When monoclinic MnFrP4O12 (P2_1, #4) is calculated with r²SCAN+U, the computed energy band gap is 1.90 eV.

We ran PBEsol+DMFT on Pd4Ag (R-3m) and found that its max. long-lived d moment (PM state) is 0.148 μB, its largest unscreened (instantaneous) d-shell local moment is 0.745 μB and its effective mass enhancement is 1.253.

When trigonal U2CaRa3O9 (P-3m1, #164) is calculated with r²SCAN+U shifted to the HSE06 gap, the static refractive index n(0) is 1.99, the electronic contribution to the dielectric constant is 3.97, the RI at 589 nm is 2.03, the birefringence in the long-wavelength limit is 0.008, the optical anisotropy Δn (589 nm) is 0.010 and the constringence is 37.

We ran PBE+D3 on t-sodium thioantimonate and found that its unit cell dimension a is 7.033 Å and its length of lattice vector c is 7.137 Å. Experiment gives Na3SbS4 (P-421c) a = 7.16, c = 7.291 Å (tetragonal, powder, structural analysis from earlier work).

We ran r²SCAN+rVV10 on C8H12I2Se (C2/c) and found that its mean atoms-in-molecules (AIM) basin volume for C is 8.1 Å^3, its mean atoms-in-molecules (AIM) basin volume for H is 6.4 Å^3, its mean atoms-in-molecules (AIM) basin volume for Se is 28.0 Å^3 and its mean atoms-in-molecules (AIM) basin volume for I is 45.4 Å^3.

We ran r²SCAN on tetragonal Zn8Pt (I4/mmm, #139) and found that its rigidity modulus is 32.7 GPa, its modulus of elasticity is 89.5 GPa, its Poisson's ratio ν is 0.37, its density is 9.47 g/cm3, its bulk modulus B is 114 GPa and its A_U is 0.04.

We ran r²SCAN+rVV10 on orthorhombic ZnCd2LaP3 (Cmcm, #63) (temperature: 300) and found that its r2SCAN BTE lattice thermal conductivity along c at room temperature is 1.55 W m⁻¹ K⁻¹.

When Lu2Tl2SSe3 (P3m1) is calculated with r²SCAN, the static k value is 22.6.

We ran GGA-PBEsol on rhombohedral Al4CuRu (R-3m, #166) and found that its room-temperature resistivity is 15.5 μΩ-cm.

When non-crystalline Si0.89Al0.11O1.076N0.579 is calculated with r²SCAN+rVV10 (remark: a learned potential made the glass), the k_min(300 K) in the Cahill-Pohl model is 1.3 W m⁻¹ K⁻¹, the Cahill–Pohl κ_min in the high-temperature limit is 1.7 W m⁻¹ K⁻¹, the P-wave velocity V_P is 7.74 km s⁻¹ and the transverse sound velocity v_t is 4.49 km s⁻¹.

When tetragonal Au3CuCa2Ge4 (P-4m2, #115) is calculated with r²SCAN, the size of the Cu NMR quadrupolar coupling C_Q is 2.13 MHz and the highest nuclear quadrupole resonance frequency of copper is 1.06 MHz.

We ran r²SCAN+rVV10 on monoclinic Np2MgCs2Se6 (C2/m, #12) and found that its E above hull is 24 meV/atom, its crystal binding energy relative to isolated atoms is 4.26 eV atom⁻¹ and its density is 5.54 g/cm3.

We ran r²SCAN+rVV10 on orthorhombic NpAgBa2Se5 (Cmc2_1, #36) and found that its mean atoms-in-molecules (AIM) basin volume for Ag is 21.7 Å^3, its mean atoms-in-molecules (AIM) basin volume for Ba is 27.0 Å^3, its mean atoms-in-molecules (AIM) basin volume for Np is 20.0 Å^3 and its mean atoms-in-molecules (AIM) basin volume for Se is 33.1 Å^3.

When monoclinic InCuSrS3 (P2_1/m, #11) is calculated with HSE06 with spin–orbit coupling, the Seebeck coefficient α at 900 K without doping is -487 μV K⁻¹.

We ran r²SCAN+rVV10 on P63/mmc Ti3AlC2(0001) on Pnma GeSe(100) and found that its shortest interatomic distance across the interface is 2.45 Å and its interface dipole (ID) is 1.18 eV.

We ran r²SCAN+rVV10 on bcc Ta (110) on a tetragonal PdS (110) substrate (remark: this method failed a lab check: work of separation) and found that its work of separation is 4.00 J m-2.

When a neutral O monovacancy in monoclinic lithium cobalt phosphate (Cc, #9) (O-rich) is calculated with r²SCAN+U, the formation enthalpy is 4.64 eV.

We ran r²SCAN+U shifted to the HSE06 gap on monoclinic CoCaTeO6 (Cc, #9) and found that its refractive index (589 nm, 7° from c) is 2.08, its RI at 589 nm (along b) is 2.30 and its refractive index nearly perpendicular to (100) at a wavelength of 589 nm is 2.35.

We ran r²SCAN+rVV10 on triclinic Te7O6F30 (P-1, #2) and found that its E above hull is 2 meV/atom, its crystal binding energy relative to isolated atoms is 3.42 eV atom⁻¹, its density is 4.59 g/cm3 and its formation energy E_f calculated with spin–orbit coupling (SOC) is -1.985 eV atom⁻¹.

When cubic InLa7 (Fm-3m, #225) is calculated with r²SCAN, the mean Bader charge on lanthanum atoms is 0.22 e and the mean Bader charge on indium atoms is -1.54 e.

When hexagonal Rh3Ir3Pu2B4 (P6/mmm, #191) is calculated with GGA-PBEsol, the N(E) within ~0.4 eV of E_F is 1.062 states/eV per atom, the spin polarization ratio near the Fermi energy is 74.47 % and the largest on-site spin moment is 4.827 μB.

When hexagonal Ag2Rb2SeTe (P-6m2, #187) is calculated with r²SCAN0, the computed lowest direct bandgap is 1.660 eV.

We ran SevenNet-l3i5 (machine-learned potential) on hexagonal Cu15Pt (P-6m2, #187) and found that its VRH shear modulus G is 43.26 GPa, its isotropic Young's modulus in the Voigt–Reuss–Hill (VRH) scheme is 118.9 GPa, its elastic modulus C11 is 217.5 GPa, its elastic modulus C12 is 144.0 GPa, its elastic modulus C13 is 111.7 GPa and its elastic modulus C33 is 250.3 GPa.

We ran r²SCAN on MgMnSe2 (R-3m) and found that its electron density-of-states effective mass is 0.53 m₀, its effective density of states in the conduction band at room temperature is 9.7e+18 per cm³, its energy difference from the first conduction band to the next with the same spin is 0.00 eV, its hole eff. mass is 0.90 m₀, its hole DOS mass m_dh is 3.4 m₀ and its effective density of states for holes at room temperature is 1.6e+20 per cm³.